Calculated properties

Formula, Space group, Functional, Result, observed
Ag3Br2Cl6W, "C2/m, monoclinic", HSE06, theoretical least direct gap 0.54 eV, -
ZnTaO3F, P-1, GW (G0W0@r2SCAN), theoretical least direct gap 7.01 eV; quasiparticle weight at conduction bottom 0.81; theoretical band gap with spin-orbit coupling 6.79 eV; theoretical least direct gap with spin-orbit coupling 6.99 eV, -
Ba2ZnTe2F2, P-4m2, HSE06, theoretical least direct gap 2.39 eV; theoretical band gap with spin-orbit coupling 2.12 eV; theoretical least direct gap with spin-orbit coupling 2.12 eV, -
FeP3O9, Cc, r2SCAN+U, theoretical least direct gap 3.10 eV, -
CaF8Na2W, "Pmmm, orthorhombic", HSE06, theoretical least direct gap 3.29 eV, -
C5H5NIBr, "P-1, triclinic", HSE06, theoretical least direct gap 2.91 eV; theoretical band gap with spin-orbit coupling 2.61 eV; theoretical least direct gap with spin-orbit coupling 2.65 eV, -
CaHf2O6Sr, "Imm2, orthorhombic", HSE06, theoretical least direct gap 5.76 eV; theoretical band gap with spin-orbit coupling 5.71 eV; theoretical least direct gap with spin-orbit coupling 5.71 eV, -
TlInS2-III, P63/mmc, HSE06, theoretical least direct gap 1.97 eV; theoretical band gap with spin-orbit coupling 0.83 eV; theoretical least direct gap with spin-orbit coupling 1.91 eV, "TlInS2 (layered, C2/c): smallest direct gap = 2.58 eV (10 K, absorption and reflection spectroscopy); TlInS2 (monoclinic layered, C2/c): band gap = 2.23 eV (300 K, optical measurements)"
HMg2NaO7Se2, "Pnma, orthorhombic", HSE06, theoretical least direct gap 6.03 eV; theoretical band gap with spin-orbit coupling 6.02 eV, -
F3MnO4Rb2S, "P21/c, monoclinic", HSE06, theoretical least direct gap 3.65 eV, -
SiTe, "C2, monoclinic", HSE06, theoretical least direct gap 1.21 eV; theoretical band gap with spin-orbit coupling 0.85 eV; theoretical least direct gap with spin-orbit coupling 1.15 eV, "SiTe (amorphous): optical gap = 1.24 eV (mobility edge to mobility edge transition, pump-probe reflectivity)"
LuO7Rb3Si2, "P63/mmc, hexagonal", HSE06, theoretical least direct gap 5.38 eV; theoretical band gap with spin-orbit coupling 5.38 eV, -